Calculated properties

When the Te self-interstitial (Te_{i}) in tetragonal Al2SiTe (space group I-42d) is calculated with HSE06, the E(0/2+) - E_VBM is 0.43 eV, the E_CBM - E(0/2+) is 1.15 eV, the E(2−/0) - E_VBM is 1.46 eV and the E_CBM - E(2−/0) is 0.12 eV.

We ran mBEEF on Sc2Ru3Ir (space group R-3m) (remark: doubtful: it includes the strain energy of another functional's geometry) and found that its formation enthalpy is -0.5 eV per atom.

When Ca2EuIrO6 (space group R-3) is calculated with r2SCAN, the theoretical band gap in the semiconducting spin channel is 3.72 eV.

We ran HSE06 with spin–orbit coupling on free carriers (electrons) in orthorhombic CsBeF3 (space group Pnma) and found that its Seebeck coefficient (1e+18 cm⁻³ doping, 600 K) is -500 μV/K, its Seebeck coefficient (1e+19 cm⁻³ doping, 600 K) is -305 μV/K and its Seebeck coefficient (1e+20 cm⁻³ doping, 600 K) is -131 μV/K.

When rhombohedral Ni6In (space group R-3) is calculated with r2SCAN, the ρ is 9.264 g/cm3, the nearest-neighbor distance averaged over all atoms is 2.408 Å, the a is 10.59 Å, the cell parameter along the c axis is 2.587 Å and the ⟨d⟩ from the Ni site to its 14 NNs is 2.671 Å.

When red bronze KMo3O9 (space group C2/m) is calculated with r2SCAN+U, the cell volume per atom is 14 A^3/atom. Experiment gives it a volume of 13.59 Å³/atom (diffraction).

When trigonal Ba2Zn2O2TeSe (space group P3m1) is calculated with r2SCAN with spin–orbit coupling, the relaxation-time-normalized electrical conductivity of the undoped crystal at 600 K is 3e-05 ×10¹⁸ per Ω m s and the relaxation-time-normalized electrical conductivity of the undoped crystal at 900 K is 0.0025 ×10¹⁸ per Ω m s.

We ran HSE06 on hexagonal V3Se4 (space group P63/m) and found that its theoretical band gap Eg is 1.0 eV.

When tetragonal MgP2 (space group P43212) (600 K) is calculated with r2SCAN, the lattice thermal conductivity κL is 4.9 W m⁻¹ K⁻¹, the lattice contribution to thermal conductivity in the isotopically pure limit is 5.0 W m⁻¹ K⁻¹, the lattice thermal conductivity at a crystallite size of 100 nm is 3.0 W m⁻¹ K⁻¹, the lattice heat diffusivity is 2.9 mm²/s, the volumetric heat capacity at constant volume is 1.72 MJ/(m³ K) and the specific-heat-weighted anharmonic phonon linewidth in percent of frequency is 2.3.

We ran r2SCAN+rVV10 on tetragonal Hf2Si(101) on cubic AlAs(110) (remark: this method failed a lab check: work of separation) and found that its W_sep is 1.79 J/m2.

When rhombohedral Sn4P5N3 (space group R3) is calculated with OFR2, the cell volume per atom is 17 A^3/atom.

We ran r2SCAN on the (0001) surface of YbCuSi (space group P63/mmc) (ending in half a plane of Yb over CuSi) and found that its work function φ is 2.2 eV.